Simulation summary

Formula; Space group; Theory; Log moment slope with log volume; Hydrostatic bulk modulus [GPa]; experiment
GaNi9Fe2; P4/mmm; DFT (r2SCAN); 0.60; 206; -
V4CrMn3; P4/mmm; DFT (r2SCAN); 2.61; 99.1; -
NbFeS5; P21/m; r²SCAN+rVV10; -0.02; 30.1; -
La2Rh2O7; Fd-3m; DFT (r2SCAN); 0.06; 189; -
Zn5NiTi; P4/mmm; DFT (r2SCAN); 2.44; 111; -
Pt2Ni3Y; P6/mmm; DFT (r2SCAN); 1.26; 174; -
Zn2AuMn; I-4m2; DFT (r2SCAN); 0.41; 113; -
hexagonal manganese monoarsenide; -; DFT (r2SCAN); 0.74; 73.6; bulk modulus 28.8 GPa (single crystal, Reuss value from compliances measured by Dörfler and Bärner)